DFT results

Calculations on Bi3Pd2 (No. 167) with r²SCAN+rVV10 yield a plasma frequency of 4.44 eV, a rms Fermi velocity of 6.23 ×10⁵ m/s, a resistivity times mean free path of 16.5 ×10⁻¹⁶ Ω m², a lowest plasma frequency of 4.34 eV, a highest plasma frequency of 4.63 eV and a resistivity times mean free path along best axis of 15.7 ×10⁻¹⁶ Ω m².
Calculations on c-BN (110) contacted by Ta3Sb with r²SCAN with HSE06 band edges (remark: this method failed its lab check) yield an electron barrier of 3.16 eV and a hole barrier of 2.62 eV.
With r²SCAN+rVV10, we obtain for C10H8Br2CdI2N2 (P21/c) an energy above hull of 305 meV/atom, a cohesive energy of 4.57 eV/atom, a density of 3.01 g/cm³ and a formation energy with spin-orbit coupling of -0.065 eV/atom.
With r2SCAN, we obtain for the (11-1) surface plane of Mg15MoO48Si16 (No. 8) (remark: may be polar) a surface energy of 1.0 J/m².
Calculations on AlCuMg14O16 (No. 47) with HSE06 yield a formation energy of -2.7 eV per atom.
Calculations on Ag5Ba2Ga4 (No. 12) with r2SCAN yield a mean Bader charge (Ba) of 1.28 e, a mean Bader charge (Ag) of -0.37 e and a mean Bader charge (Ga) of -0.17 e.
With r2SCAN, we obtain for Ga9La11Pt4 (No. 65) a mean Bader charge (La) of 1.30 e, a mean Bader charge (Pt) of -1.55 e and a mean Bader charge (Ga) of -0.90 e.
With HSE06, we obtain for BaNa2SiTe4 (No. 121) (with the lattice vectors of Na2BaSiSe4) a calculated band gap of 1.4 eV.
Calculations on Hf3Sc2Zn2 (No. 160) with r2SCAN yield a volume of 20 Å³ per atom.
Calculations on Cs2PSbZn2 (No. 187) (ordered, space group P-6m2, 0% unlike pairs) with r2SCAN yield a volume of 33 Å³ per atom.
With r²SCAN+rVV10 with HSE06 band edges, we obtain for a Be interstitial in BeHgTe2 (No. 122) (growth conditions most conducive to defect formation) (remark: further charges may be stable) a formation energy with Fermi level in mid gap of 2.46 eV.
Calculations on Br3RbYb (No. 62) with r²SCAN+rVV10 yield a calculated least direct gap of 0.86 eV and a calculated band gap with spin-orbit coupling of 0.31 eV.
Calculations on ordered Sn0.5Si0.5O2 (No. 65) with r2SCAN yield a volume of 10 Å³ per atom.
With r²SCAN+U+rVV10 shifted to the HSE06 gap, we obtain for K4MnCl6 (Im-3m) an onset of direct absorption at 10 per μm of 6.74 eV, a direct absorption at 589 nm of 0.00 per μm and an efficiency of an ideal solar cell 0.5 μm thick by direct absorption of 0.0 %.
Calculations on BaIn6O12Sr2 (No. 174) (at 600 kelvin) with r2SCAN yield a frequency below which heat is carried (50%) of 57 cm-1 and a frequency below which heat is carried (90%) of 168 cm-1.
With PBEsol, we obtain for HfSnTe4 (No. 156) (1:1 superlattice) a density of states within about 0.4 eV of the Fermi level of 0.410 states/eV per atom.
Calculations on BCo4Dy (No. 191) with r2SCAN yield a formation energy of -0.2 eV per atom.
Calculations on Cd2InBi5 (Cm) with r²SCAN+rVV10 yield a states at the Fermi level of 0.40 per eV per atom.
Calculations on amorphous Ge0.3Se0.35S0.35 with r2SCAN (remark: a learned potential made the glass) yield a static dielectric constant of 6.549.
Calculations on Fr2HgSe2 (No. 55) with r²SCAN+rVV10 yield a mean Bader basin volume (Fr) of 44.1 Å³, a mean Bader basin volume (Hg) of 38.6 Å³ and a mean Bader basin volume (Se) of 41.4 Å³.
Calculations on Li4N6Si2Sr3 (No. 8) with an estimate of Ce³⁺'s light (PBEsol ΔSCF and a learned potential's force constants, scaled to measurement) yield an estimated energy of Ce³⁺'s 5d-4f emission of 1.49 eV.
With r²SCAN+rVV10, we obtain for BaLaCuTeSe2 (Pnma) a mean Bader basin volume (Ba) of 26.4 Å³, a mean Bader basin volume (La) of 22.5 Å³, a mean Bader basin volume (Cu) of 15.2 Å³, a mean Bader basin volume (Te) of 39.9 Å³ and a mean Bader basin volume (Se) of 31.7 Å³.
Calculations on a vacancy on the Ge sublattice in Ga2GeN4Zn (No. 121) (at the chemical potentials of the host's decomposition phases) with r²SCAN with HSE06 band edges (remark: further charges may be stable) yield a formation energy with Fermi level in mid gap of 7.42 eV.
Calculations on Br6CeCsNa (No. 163) with r²SCAN+rVV10 shifted to the HSE06 gap yield a refractive index at long wavelengths of 1.76, an electronic permittivity of 3.11, a refractive index at 589 nm of 1.87, a birefringence at long wavelengths of 0.003, a birefringence at 589 nm of 0.008 and an onset of direct absorption at 1 per μm of 2.88 eV.
With r2SCAN, we obtain for LiNp3O12Tl2 (No. 166) an electron effective mass of 45.00 electron masses.
With r2SCAN, we obtain for the (101) surface plane of Ge2HoPd2 (No. 139) (terminated by Ho over Pd) a work function of 2.8 eV.
Calculations on MnTe4Zn3 (No. 215) with r²SCAN+rVV10 yield an elastic constant (C11) of 66.8 GPa, an elastic constant (C12) of 40.3 GPa and an elastic constant (C44) of 27.5 GPa.
Calculations on Ca6RhAu5 (Immm) with r2SCAN yield a reflectance (450 nm) of 43 %, a reflectance (550 nm) of 65 %, a reflectance (633 nm) of 69 % and a reflectance (650 nm) of 69 %.
Calculations on Li on Sr's site in SrZr4(PO4)6 (R-3) (in the growth that favours it most) with r²SCAN with HSE06 band edges (remark: further charges may be stable) yield a formation energy with Fermi level at valence band top (charge +1) of 2.10 eV, a formation energy with Fermi level at valence band top (charge 0) of 1.59 eV and a formation energy with Fermi level at valence band top (charge -1) of 2.97 eV.
With r2SCAN, we obtain for Ge2La2OSc2 (No. 139) a bulk modulus of 81 GPa.
With r2SCAN, we obtain for IrLaNi (No. 74) a states at the Fermi level per eV per atom of its element (La 5d) of 0.50, a states at the Fermi level per eV per atom of its element (La 4f) of 0.068, a states at the Fermi level per eV per atom of its element (Ni 3d) of 0.65 and a states at the Fermi level per eV per atom of its element (Ir 5d) of 0.48.
With r²SCAN with HSE06 band edges, we obtain for a Zr-on-Lu antisite defect in Lu4O12Zr3 (No. 1) (Wyck. 1a, frac. coords. 0.09 0.55 0.25, most defect-favoring growth limit) (remark: further charges may be stable) a formation energy with Fermi level at valence band top (charge +1) of -4.47 eV and a formation energy with Fermi level at valence band top (charge 0) of 0.53 eV.